Q: What does GGA-PBEsol give for cubic NiP2 (space group Pa-3)?
A: The V/N is 13 Å^3/atom.
Experimentally, NiP2 (C2/c) has a volume of 14.59 Å³/atom (diffraction).

Task: estimate the r2SCAN+D3 result for H2 I2 Lu2 O1 (space group #156).
Answer: mass density 7.80 g/cm³ and energy relative to competing phases 27 meV per atom

Q: What does GGA-PBE give for Li2CrO4 (space group I-42d)?
A: The mass density is 2.56 g/cm³, the energy relative to competing phases is 21 meV per atom and the cohesive energy is 4.88 eV atom⁻¹.
Measurements on Li2CrO4 (phenacite structure, R-3) find a density of 2.426 g/cm³.

Task: estimate the GGA-PBEsol result for Ca1 Ir1 Si3 (space group #107).
Answer: room-temperature resistivity 30 micro-ohm cm

Task: estimate the r2SCAN meta-GGA result for Pt2 Sb1 Sn1 (space group #62).
Answer: total magnetic moment per atom 0.0 μ_B/atom

Q: What does r2SCAN meta-GGA give for Lu1 Nb1 O4 (space group #141)?
A: The K0 is 146 GPa.

Q: What does PBE+D3(BJ) give for a 2D slab of Mo1 Nb2 S8 W1 (space group #8) (thickness 1 layer)?
A: The cleaving energy is 0.6 J/m2.

Q: What does PET-OMat-S (machine-learned potential) give for N1 W1 Zr1 (space group #156)?
A: The lowest zone-centre optic mode frequency (negative when imaginary) is 100.6 cm⁻¹.